Computed values

With r2SCAN+U+rVV10, we obtain for Na2MoCl4 (space group P4/mcc, no. 124) a site magnetic moment (max.) of 2.61 Bohr magnetons, a magnetic polarization J of 0.00 T and a FM stabilisation energy against the most favourable competing order of -171 meV per magnetic atom.
Calculations on Th2VN3 (space group Immm, no. 71) with r2SCAN yield a site magnetic moment (max.) of 1.25 Bohr magnetons, a magnetic polarization J of 0.00 T, a magnitude of the spin polarisation P at the Fermi energy of 0.0 % and a FM stabilisation energy against the most favourable competing order of -83.5 meV per magnetic atom.
With r2SCAN, we obtain for FeOs3 (space group P63/mmc) a site magnetic moment (max.) of 2.16 Bohr magnetons, a magnetic polarization J of 0.00 T, a magnitude of the spin polarisation P at the Fermi energy of 0.0 % and a FM stabilisation energy against the most favourable competing order of -10.8 meV per magnetic atom.
Calculations on K4CrAgAs3 (space group P21/m, no. 11) with r2SCAN+rVV10 yield a site magnetic moment (max.) of 3.30 Bohr magnetons, a magnetic polarization J of 0.00 T and a FM stabilisation energy against the most favourable competing order of -149 meV per magnetic atom.
With r2SCAN+U+rVV10, we obtain for Ag2FeBr4 (space group Pmn21, no. 31) (remark: the magnetic order is undecided) a site magnetic moment (max.) of 3.55 Bohr magnetons, a magnetic polarization J of 0.00 T and a FM stabilisation energy against the most favourable competing order of 0.0 meV per magnetic atom.
Calculations on MnCoRhSb (space group F-43m, no. 216) with r2SCAN yield a site magnetic moment (max.) of 3.88 Bohr magnetons, a magnetic polarization J of 1.19 T, a magnitude of the spin polarisation P at the Fermi energy of 100 % and a FM stabilisation energy against the most favourable competing order of 51 meV per magnetic atom. Experimentally, MnCoRhSb (alloy, F-43m) has a saturation moment per atom of 1.375 μB (5 K, SQUID magnetometry).
Calculations on Rb3Mn2AuF12 (space group Pmm2) with r2SCAN+U yield a site magnetic moment (max.) of 3.11 Bohr magnetons and a magnetic polarization J of 0.23 T.
Calculations on Sr2CoMoO6 (space group P-1) with r2SCAN+U yield a site magnetic moment (max.) of 2.61 Bohr magnetons, a magnetic polarization J of 0.00 T and a FM stabilisation energy against the most favourable competing order of -12 meV per magnetic atom.
With HSE06, we obtain for LaCe2I2Br5 (space group I4/mmm, no. 139) a site magnetic moment (max.) of 1.24 Bohr magnetons and a magnetic polarization J of 0.11 T.
Calculations on LiMoF4 (space group P-1, no. 2) with r2SCAN yield a site magnetic moment (max.) of 1.16 Bohr magnetons, a magnetic polarization J of 0.00 T and a FM stabilisation energy against the most favourable competing order of -152 meV per magnetic atom.
With r2SCAN+U, we obtain for FeAs3O6 (space group R3c, no. 161) (remark: the magnetic order is undecided) a site magnetic moment (max.) of 4.01 Bohr magnetons, a magnetic polarization J of 0.00 T and a FM stabilisation energy against the most favourable competing order of 0.0 meV per magnetic atom.
With r2SCAN, we obtain for Na2MoO3 (space group C2/m, no. 12) a site magnetic moment (max.) of 1.06 Bohr magnetons, a magnetic polarization J of 0.00 T and a FM stabilisation energy against the most favourable competing order of -21 meV per magnetic atom.
With r2SCAN+U, we obtain for Mn2PtO6 (space group P42/mnm, no. 136) a site magnetic moment (max.) of 2.53 Bohr magnetons, a magnetic polarization J of 0.00 T and a FM stabilisation energy against the most favourable competing order of -40 meV per magnetic atom.
With r2SCAN, we obtain for GdRuGe (space group Pnma, no. 62) a site magnetic moment (max.) of 7.11 Bohr magnetons, a magnetic polarization J of 1.50 T, a magnitude of the spin polarisation P at the Fermi energy of 35 % and a FM stabilisation energy against the most favourable competing order of 11 meV per magnetic atom.
With r2SCAN, we obtain for CsMoF4 (space group Immm, no. 71) a site magnetic moment (max.) of 1.11 Bohr magnetons, a magnetic polarization J of 0.00 T and a FM stabilisation energy against the most favourable competing order of -168.1 meV per magnetic atom.
Calculations on tetragonal LiMn2O4 with r2SCAN yield a site magnetic moment (max.) of 2.83 Bohr magnetons, a magnetic polarization J of 0.00 T, a magnitude of the spin polarisation P at the Fermi energy of 0.0 % and a FM stabilisation energy against the most favourable competing order of -42 meV per magnetic atom.
Calculations on MnFe2B4 (space group Immm, no. 71) with r2SCAN yield a site magnetic moment (max.) of 2.41 Bohr magnetons, a magnetic polarization J of 0.00 T, a magnitude of the spin polarisation P at the Fermi energy of 0.0 % and a FM stabilisation energy against the most favourable competing order of -34 meV per magnetic atom.
With r2SCAN+rVV10, we obtain for Gd2Mg3Au5 (space group R-3m, no. 166) a site magnetic moment (max.) of 7.10 Bohr magnetons, a magnetic polarization J of 0.00 T, a magnitude of the spin polarisation P at the Fermi energy of 0.0 % and a FM stabilisation energy against the most favourable competing order of -4 meV per magnetic atom.
Calculations on LiTi2Cl6 (space group R3, no. 146) with r2SCAN+U+rVV10 (remark: the magnetic order is undecided) yield a site magnetic moment (max.) of 1.27 Bohr magnetons, a magnetic polarization J of 0.00 T and a FM stabilisation energy against the most favourable competing order of -0.5 meV per magnetic atom.
With r2SCAN, we obtain for ScUO4 (space group R-3m, no. 166) a site magnetic moment (max.) of 0.82 Bohr magnetons and a magnetic polarization J of 0.00 T.
Calculations on MgVN2 (space group R-3m, no. 166) with r2SCAN yield a site magnetic moment (max.) of 0.83 Bohr magnetons, a magnetic polarization J of 0.00 T, a magnitude of the spin polarisation P at the Fermi energy of 0.0 % and a FM stabilisation energy against the most favourable competing order of -8 meV per magnetic atom.
Calculations on LiFePdF6 (space group R3, no. 146) with r2SCAN (remark: the magnetic order is undecided) yield a site magnetic moment (max.) of 3.94 Bohr magnetons and a magnetic polarization J of 0.32 T.
With r2SCAN, we obtain for CsCr2OS2 (space group P4/mmm, no. 123) a site magnetic moment (max.) of 2.61 Bohr magnetons, a magnetic polarization J of 0.00 T, a magnitude of the spin polarisation P at the Fermi energy of 0.0 % and a FM stabilisation energy against the most favourable competing order of -104 meV per magnetic atom.
With r2SCAN+U+rVV10, we obtain for Co3CrI8 (space group C2/c, no. 15) a site magnetic moment (max.) of 3.72 Bohr magnetons, a magnetic polarization J of 0.00 T and a FM stabilisation energy against the most favourable competing order of -12 meV per magnetic atom.
With PBE, we obtain for NiHfTaO6 (space group P42nm, no. 102) a site magnetic moment (max.) of 0.80 Bohr magnetons, a magnetic polarization J of 0.11 T and a FM stabilisation energy against the most favourable competing order of 0.0 meV per magnetic atom.
Calculations on EuO(OH) (space group R-3m, no. 166) with PBE yield a site magnetic moment (max.) of 5.98 Bohr magnetons, a magnetic polarization J of 1.25 T, a magnitude of the spin polarisation P at the Fermi energy of 100 % and a FM stabilisation energy against the most favourable competing order of 0.0 meV per magnetic atom.
Calculations on Sr2TaVO6 (space group Fm-3m, no. 225) with r2SCAN yield a site magnetic moment (max.) of 1.40 Bohr magnetons, a magnetic polarization J of 0.00 T, a magnitude of the spin polarisation P at the Fermi energy of 0.0 % and a FM stabilisation energy against the most favourable competing order of -32 meV per magnetic atom.
Calculations on Li3U4O12 (space group Im-3, no. 204) with r2SCAN (remark: the magnetic order is undecided) yield a site magnetic moment (max.) of 0.67 Bohr magnetons, a magnetic polarization J of 0.14 T, a magnitude of the spin polarisation P at the Fermi energy of 100 % and a FM stabilisation energy against the most favourable competing order of 0.0 meV per magnetic atom.
Calculations on CuZn(OH)2F2 (space group Fdd2, no. 43) with r2SCAN+rVV10 yield a site magnetic moment (max.) of 0.68 Bohr magnetons, a magnetic polarization J of 0.00 T and a FM stabilisation energy against the most favourable competing order of -22 meV per magnetic atom.
With r2SCAN+U, we obtain for NiMn2F6 (space group C2/c, no. 15) a site magnetic moment (max.) of 4.23 Bohr magnetons, a magnetic polarization J of 0.00 T and a FM stabilisation energy against the most favourable competing order of -16 meV per magnetic atom.
With PBE+U, we obtain for Li3FeSiO5 (space group P1, no. 1) a site magnetic moment (max.) of 3.84 Bohr magnetons, a magnetic polarization J of 0.00 T and a FM stabilisation energy against the most favourable competing order of -81 meV per magnetic atom.
With PBE, we obtain for cubic Laves phase YCo2 (space group Fd-3m) a site magnetic moment (max.) of 1.18 Bohr magnetons, a magnetic polarization J of 0.47 T, a magnitude of the spin polarisation P at the Fermi energy of 72 % and a FM stabilisation energy against the most favourable competing order of 26 meV per magnetic atom. Experiment gives YCo2 (amorphous) a saturation moment per atom of 1.07 μB (per Co atom, extrapolated to 0 K).